{"compound": "monoclinic lithium magnesium mercury fluoride (LiMgHgF6)", "space_group": "C2/c", "method": "r2SCAN shifted to the HSE06 gap", "refractive index at 589 nm (at 19° from c)": 0.63, "refractive index at 589 nm (along b)": 0.31, "refractive index at 589 nm (at 21° from a)": 1.59}
{"compound": "monoclinic La3ONS2", "space_group": "C2/m", "system": "P on the S site, Wyckoff position 4i (0.37, 0, 0.52)", "method": "r2SCAN with HSE06 band edges", "remark": "further charges may be stable", "zero phonon line (electron capture at charge 0) [eV]": 1.73, "relaxation energy (electron capture at charge 0) [eV]": 0.48, "mean phonon energy (electron capture at charge 0) [meV]": 37, "emission peak if radiative (electron capture at charge 0) [eV]": 1.25}
{"compound": "rhombohedral barium strontium bismuth oxide (Ba3SrBiO6)", "space_group": "R-3", "method": "r2SCAN", "rms displacement at 298 K (O, c) [Å]": 0.105, "rms displacement at 298 K (O, perpendicular to c) [Å]": 0.123}
{"compound": "orthorhombic silicon carbide", "space_group": "Ama2", "method": "rev-vdW-DF2", "density of states within about 0.4 eV of the Fermi level [states/eV per atom]": 0.158}
{"compound": "Ba2Mg2As2O", "space_group": "C2/m", "method": "r2SCAN", "nearest neighbours (Mg–O) [Å]": 1.98, "nearest neighbours (Mg–As) [Å]": 2.63, "nearest neighbours (Ba–O) [Å]": 2.96}
{"compound": "hexagonal hafnium diboride (0001)/cubic tetrairon nitride (111) junction", "method": "r2SCAN+rVV10", "work of separation [J/m²]": 5.50, "shortest distance across [Å]": 2.20, "contact potential [eV]": -0.79}
{"compound": "orthorhombic sodium amidoborane", "space_group": "Pbca", "method": "r2SCAN+rVV10", "bulk over shear modulus": 2.10, "longitudinal sound speed [km/s]": 4.58, "transverse sound speed [km/s]": 2.47, "mean sound speed [km/s]": 2.76, "Debye temperature [K]": 398, "minimum lattice thermal conductivity [W/(m K)]": 1.2}
{"compound": "tetragonal K2GeI2Cl2", "space_group": "I4/mmm", "method": "r2SCAN+rVV10", "energy above hull [meV/atom]": 29, "cohesive energy [eV/atom]": 3.04, "density [g/cm³]": 3.36, "formation energy with spin-orbit coupling [eV/atom]": -1.402}
{"compound": "tetragonal europium copper phosphide (Eu2Cu6P5)", "space_group": "I4/mmm", "method": "r2SCAN", "shear modulus [GPa]": 58.2, "Young's modulus [GPa]": 147, "Poisson ratio": 0.27, "density [g/cm³]": 7.01, "hydrostatic bulk modulus [GPa]": 106, "universal anisotropy index": 0.36}
{"compound": "InAlO3", "space_group": "R-3", "system": "at 300 K", "method": "r2SCAN", "frequency below which heat is carried in 100 nm grains (50%) [cm-1]": 101, "frequency below which heat is carried in 100 nm grains (90%) [cm-1]": 332}
{"compound": "MgLaCu", "space_group": "P-62m", "system": "neutral Cu vacancy (9-fold site), 27-atom cell", "method": "vdW-DF-cx", "density of states within about 0.4 eV of the Fermi level [states/eV per atom]": 0.934}
{"compound": "tetragonal Ca2Ge7O16", "space_group": "P-4b2", "system": "Ca vacancy", "method": "r2SCAN with HSE06 band edges", "remark": "further charges may be stable", "unpaired electrons (charge +3)": 1, "unpaired electrons (charge +2)": 0.00, "unpaired electrons (charge +1)": 1, "unpaired electrons (charge 0)": 0.00, "unpaired electrons (charge -1)": 1, "unpaired electrons (charge -2)": 0.00}
{"compound": "stannite SnCdCu2Te4", "system": "Li on the Cd site, growth conditions most conducive to defect formation", "method": "r2SCAN+rVV10 with HSE06 band edges", "formation energy with Fermi level at valence band top (charge 0) [eV]": 0.41, "formation energy with Fermi level at valence band top (charge -1) [eV]": 0.45}
{"compound": "monoclinic Mo2O13P3", "space_group": "P2_1/c", "method": "HSE06", "calculated least direct gap [eV]": 1.06}
{"compound": "trigonal Pd-Cu-Sn compound Pd7Cu4Sn", "space_group": "P-3m1", "method": "r2SCAN", "nearest neighbours (Cu–Cu) [Å]": 2.45, "nearest neighbours (Pd–Cu) [Å]": 2.54, "nearest neighbours (Pd–Sn) [Å]": 2.61}
{"compound": "orthorhombic Cs5As2Br2", "space_group": "Cmce", "method": "r2SCAN+rVV10 shifted to the HSE06 gap", "refractive index at 589 nm (along a)": 2.19, "refractive index at 589 nm (along b)": 2.19, "refractive index at 589 nm (along c)": 2.20}
{"compound": "tetragonal Co-Be compound CoBe12", "space_group": "I4/mmm", "method": "r2SCAN", "formation energy [eV/atom]": -0.01}
{"compound": "I-42d MgGeAs2(101) on I-42d MgGeP2(101), fit 2", "method": "r2SCAN+rVV10", "remark": "this method missed its lab check", "valence offset (film less substrate) [eV]": 0.48, "conduction offset (film less substrate) [eV]": 0.02}
{"compound": "trigonal GaIn5Te4Se2", "space_group": "P3m1", "system": "Si on the In site (site 4 of 5), substitution level 1/15", "method": "mBEEF", "remark": "doubtful: it includes the strain energy of another functional's geometry", "substitution energy [eV]": 1.44}
{"compound": "zinc blende indium arsenide", "space_group": "F-43m", "method": "PBE", "bulk modulus [GPa]": 48, "experiment": "bulk modulus = 58 GPa"}
{"compound": "tetragonal barium lanthanum tantalum nitride (BaLa2Ta2N6)", "space_group": "I4/mmm", "method": "r2SCAN", "highest mode slope [cm-1/GPa]": 2.3, "highest mode Gruneisen parameter": 0.38, "least Gruneisen parameter of modes from 50 cm-1": 0.38, "bulk modulus [GPa]": 134}
{"compound": "hexagonal Zr-Ga compound ZrGa2", "space_group": "P6/mmm", "system": "[0001], [11-20] shear strain component = +3%", "method": "LDA", "lowest optical phonon at the zone centre (negative if imaginary) [cm⁻¹]": -29.63}
{"compound": "BaSc2Si3O10", "space_group": "P21/m", "system": "at 300 K", "method": "r2SCAN", "lattice thermal conductivity within one 100 nm grain (a) [W/(m K)]": 3.1, "lattice thermal conductivity within one 100 nm grain (b) [W/(m K)]": 2.7, "lattice thermal conductivity within one 100 nm grain (c) [W/(m K)]": 3.2}
{"compound": "orthorhombic Fe4Zr3Ge2Si2", "space_group": "Immm", "method": "r2SCAN", "nearest neighbours (Fe–Si) [Å]": 2.37, "nearest neighbours (Fe–Ge) [Å]": 2.43, "nearest neighbours (Zr–Ge) [Å]": 2.78, "nearest neighbours (Zr–Si) [Å]": 2.78}
{"compound": "tetragonal magnesium gold germanide (MgAu6Ge)", "space_group": "I4/mmm", "method": "r2SCAN", "remark": "elastically unstable", "elastic constant (C11) [GPa]": 152, "elastic constant (C12) [GPa]": 74.4, "elastic constant (C13) [GPa]": 114, "elastic constant (C33) [GPa]": 182, "elastic constant (C44) [GPa]": -1.0, "elastic constant (C66) [GPa]": 2.5}
{"compound": "AgIn", "space_group": "P6/mmm", "method": "MS1", "density of states within about 0.2 eV of the Fermi level [states/eV per atom]": 0.335}
{"compound": "orthorhombic potassium yttrium mercury sulfide (KYHgS3)", "space_group": "Cmcm", "method": "r2SCAN+rVV10", "energy above hull [meV/atom]": 68, "cohesive energy [eV/atom]": 4.02, "density [g/cm³]": 4.62, "formation energy with spin-orbit coupling [eV/atom]": -1.493}
{"compound": "tetragonal CsI2F", "space_group": "P4/mmm", "method": "G0W0 with spin-orbit coupling", "calculated band gap [eV]": 3.09}
{"compound": "monoclinic calcium phosphide (CaP7)", "space_group": "P2_1/c", "method": "r2SCAN with spin–orbit coupling", "remark": "The undoped crystal's own electrons and holes change the coefficient by 10 μV/K or more up to 10¹⁸ per cm³ at 900 K, and the second set's often at heavier doping and lower temperature too. Those values hang on the gap, and on giving electrons and holes the same relaxation time. r2SCAN usually makes a gap too narrow. HSE06 gives these bands a gap of 1.62 eV", "undoped Seebeck coefficient with scattering by density of states (600 K) [μV/K]": -567, "undoped Seebeck coefficient with scattering by density of states (900 K) [μV/K]": -323}
{"compound": "trigonal calcium scandium nickel germanide (CaScNi2Ge2)", "space_group": "P-3m1", "method": "r2SCAN", "absorption of a small sphere in water (400 to 700 nm) [μm²/μm³]": 17, "absorption of a small sphere in water (700 to 1350 nm) [μm²/μm³]": 8.9}
{"compound": "K2LiSbO4", "space_group": "I-4", "method": "r2SCAN", "quadrupole coupling size (Sb) [MHz]": 48.5, "highest NQR line (Sb) [MHz]": 14.6, "field gradient Vzz (O) [×10²¹ V/m²]": 11.3, "field gradient's asymmetry (O)": 0.17, "quadrupole coupling size (O) [MHz]": 6.97, "highest NQR line (O) [MHz]": 2.08}
{"compound": "YOF", "space_group": "P21/c", "system": "Mg on Y's site, in the growth that favours it most", "method": "r2SCAN with HSE06 band edges", "formation energy with Fermi level in mid gap [eV]": 0.49}